1. Pd3Au3Zn2 (P-62m): DFT-r2SCAN volume 15.6 Å³/atom
2. Pd2Bi5 (C2/c): r²SCAN+rVV10 volume 25.8 Å³/atom
3. GaPtSr2 (P21/m): DFT-r2SCAN volume 29.0 Å³/atom
4. Al2CuHf2Ni3 (P3m1), at 3 GPa: SevenNet-0 (machine-learned potential) volume 14.4 Å³/atom
5. IrO6RaRh (P312): DFT-r2SCAN volume 15.4 Å³/atom
6. AgAu2Ca2In3Y (Amm2): DFT-r2SCAN volume 23.3 Å³/atom
7. CaPS3 (R-3): HSE06+D3 volume 24.3 Å³/atom
8. Ni3Pt2 (R-3m): EAM (force field) volume 12.3 Å³/atom
9. Ag3LaSb2 (P-3m1): r²SCAN+rVV10 volume 23.5 Å³/atom
10. LaPd2Y (Pm): HISS volume 24.3 Å³/atom
11. VZn2 (I4/mmm): DFT-r2SCAN volume 13.8 Å³/atom
12. Cr3Nb9S16 (P21): DFT-r2SCAN volume 17.6 Å³/atom
13. F6Li2V (P-1): r²SCAN+rVV10 volume 10.1 Å³/atom
14. Ir7NiRu4 (P-1): DFT-r2SCAN volume 13.7 Å³/atom
15. AlAsGa2P2 (P-3m1), at 6 GPa: HSE03 volume 16.3 Å³/atom
16. F6In2Ti (C2/m): optB88-vdW (remark: doubtful: it relaxed to a cell whose proportions differ from the given one's by over 8%) volume 17.4 Å³/atom
17. Mg3O5Zr (C2/m): DFT-r2SCAN volume 9.8 Å³/atom
18. AuMg2Sc (Cmcm): DFT-r2SCAN volume 20.9 Å³/atom
19. Rb2LiInBi2 (Ibam): r²SCAN+rVV10 volume 35.5 Å³/atom
20. AgNaSe4Te2 (I-42m): r²SCAN+rVV10 volume 27.6 Å³/atom
21. BaAu2O4 (Cmmm): DFT-HSE06 volume 17.8 Å³/atom [experiment: BaAu2O4 (I41/a): volume 15.14 Å³/atom (diffraction)]
22. Bi2O6W (Aea2): DFT-r2SCAN volume 13.9 Å³/atom [experiment: Bi2O6W (Pca21): volume 13.53 Å³/atom (296 K, diffraction)]
23. Bi3Ga (Pm-3m): r²SCAN+rVV10 volume 28.6 Å³/atom
24. TaV5Sn6 (Immm): DFT-PBEsol volume 19.9 Å³/atom